Simulation summary

monoclinic RuOs$_{3}$Te$_{4}$Se$_{4}$ (C2/m) by DFT-r2SCAN -> ΔE$_{f}$ -0.21 eV/atom
Cs2YbP2O7 (Cm) by DFT-r2SCAN -> ΔE$_{f}$ -2.66 eV/atom
rhombohedral Zn$_{2}$In$_{2}$S$_{5}$ (R3m) by revPBE -> ΔE$_{f}$ -0.56 eV/atom
orthorhombic ScRu$_{6}$Ga$_{5}$ (Immm) by DFT-r2SCAN -> ΔE$_{f}$ -0.42 eV/atom
xenotime-type LuPO$_{4}$ by DFT-r2SCAN -> ΔE$_{f}$ -3.26 eV/atom; vs experiment: formation enthalpy -1956 kJ/mol, or -3.378 eV/atom (powder, 298.15 K, oxide-melt solution calorimetry)
monoclinic ordered ZrSe$_{1.5}$S$_{1.5}$ (Pm) by r2SCAN+rVV10 -> ΔE$_{f}$ -1.35 eV/atom
triclinic Cu$_{2}$Sn$_{2}$O$_{5}$ (P1) by r2SCAN+rVV10 -> ΔE$_{f}$ -1.42 eV/atom
Mg3ZnO4 (P4/nmm) by DFT-PBEsol -> ΔE$_{f}$ -2.47 eV/atom